Computed values

- CuKSn₄Te₅ in I-4, No. 82: r²SCAN volume 32.1 Å³/atom
- InN₂Sc in P3m1, No. 156, on the lattice of InAlN2: PBEsol mean distance to the nearest neighbour 2.015 Å, mean distance from the Sc site to its 4 nearest neighbours 2.002 Å
- Bi₂Ni₆O₁₁ in P-1, No. 2: r²SCAN+U volume 11.6 Å³/atom
- Ba₆Hf₅S₁₆ in I4/mmm, No. 139: r²SCAN+rVV10 density 5.42 g/cm³, energy above competing phases 16 meV/atom, cohesive energy 5.73 eV/atom
- half-Heusler TiNiGe in F-43m: PBE hole mass (harmonic mean over directions) 0.869 m_e, shear modulus (Hill average) 83.01 GPa, Young's modulus (Hill average) 209.3 GPa, elastic constant C11 238.8 GPa, elastic constant C12 99.11 GPa
- sodium lanthanum titanate in I-42m, No. 121: r²SCAN (remark: doubtful) hole mass (harmonic mean over directions) 1.957 m_e
- potassium iodide in Fm-3m, No. 225: GW (G0W0@PBE) calculated smallest direct gap 6.052 eV [lab value: band gap = 6.3 eV (rocksalt, 80 K, direct, Γ15(3/2)-Γ1 interband threshold, optical absorption)]
- GeSn in P-3m1, No. 164: PBEsol density of states within about 0.2 eV of the Fermi level 0.246 states/eV per atom, mean Fermi velocity 4.785 10⁵ m/s, shear modulus (Hill average) 21.05 GPa, Young's modulus (Hill average) 55.29 GPa, elastic constant C11 72.09 GPa, elastic constant C12 37.39 GPa
- TcRu2RhB6 in P3m1: r²SCAN volume 9.5 Å³/atom
- Ge₃K₂Ru₃ in P-6m2, No. 187: r²SCAN+rVV10 volume 23.6 Å³/atom
- Ag₂GeZn in F-43m, No. 216: LDA (VWN) density of states within about 0.2 eV of the Fermi level 0.388 states/eV per atom, mean Fermi velocity 8.429 10⁵ m/s
- Pd₄PtRuSi₃ in Pm, No. 6: SevenNet-0 (machine-learned potential) lowest optical phonon at the zone centre (negative if imaginary) 36.24 cm⁻¹
- BaLaO₆V₂ in P4/mmm, No. 123: r²SCAN density 6.56 g/cm³, energy above competing phases 5 meV/atom, cohesive energy 6.39 eV/atom, states at Fermi level 0.30 per eV per atom
- bismuth sulfoiodide in C2/m, No. 12: rev-vdW-DF2 magnetic moment 0.00 μB/atom
- rock-salt calcium telluride: PBEsol on HSE06 bands + spin-orbit coupling electron mobility at 300 K (mean over directions) 94.33 cm²/(V s), electron mobility at 300 K (in the strained plane, on average) 94.33 cm²/(V s), electron mobility at 300 K (normal to the strained plane) 94.33 cm²/(V s), hole mobility at 300 K (mean over directions) 77.05 cm²/(V s), hole mobility at 300 K (in the strained plane, on average) 77.05 cm²/(V s), hole mobility at 300 K (normal to the strained plane) 77.05 cm²/(V s)
- CaO₆Sr₃Ti in R-3c, No. 167: r²SCAN magnetic moment 0.00 μB/atom
- Ba₃Bi₄KO₁₂ in Pmm2, No. 25: r²SCAN, from the optical spectrum plasma energy of the free electrons 3.74 eV
- AsSr in P-62m, No. 189: LDA (remark: doubtful) density of states within about 0.4 eV of the Fermi level 0.083 states/eV per atom
- CsMoO3F in Cm: r²SCAN volume 17.0 Å³/atom
- 2H-zinc sulphide, +0.75% biaxial strain in the (0001) plane: Stillinger-Weber (force field) volume 19.9 Å³/atom [lab value: unstrained ZnS (P63mc): volume = 19.81 Å³/atom (diffraction)]
- RbFeF5 in P4/m: r²SCAN+U density 3.42 g/cm³, energy above competing phases -1 meV/atom
- MgSe₂Zn in R-3m, No. 166, +3.38% shear strain between [11-20] and [0001]: GLLB-SC calculated smallest direct gap 1.450 eV
- orthorhombic GeS in Pnma, sheet, 1 layer: rev-vdW-DF2 calculated band gap 1.65 eV [lab value: GeS (Pnma): band gap = 1.6 eV (nanostructure, 60 layers, absorption edge)]
- GaGeSe in R-3m: HSE06 calculated band gap 0.85 eV
- PPdSr in P6₃/mmc, No. 194, pair: P Pd: a learned potential, in random cells that it relaxed and DFT didn't ordering energy by a learned potential, in cells that it relaxed and DFT didn't 207 meV per atom
- FeNiPt2 in P4/mmm, double counting: fixed, kelvin: 600: PBEsol+DMFT at 600 K with a fixed double counting magnetic ions' share of the states at the poorer edge of the gap by DMFT, taken as 0 if there is no gap or a wide band sets it 0.0 %
- disodium cyanamide in C2/m, No. 12: the Bethe-Salpeter equation (on r²SCAN's bands) binding energy of the lowest singlet exciton by the Bethe-Salpeter equation 1.295 eV, separation of the first bright exciton from the lowest singlet 976 meV, height of the lowest singlet exciton above the lowest triplet 680.1 meV
- C₂CoCr₄Mn in Pmn2₁, No. 31: PBE density 7.54 g/cm³, cohesive energy 5.19 eV/atom, states at Fermi level 1.16 per eV per atom
- AsBIn₂P₂ in I-4m2, No. 119: LDA elastic Debye temperature 317.3 K
- F₆Na₃Tl in P-31c, No. 163: r²SCAN, of the electrons alone, at long wavelengths refractive index 1.420, birefringence 0.013
- In₂NSb in R3m, No. 160: BLYP calculated band gap 0.00 eV
- RbPd2Se3 in P-3m1: r²SCAN+rVV10 formation energy -0.68 eV/atom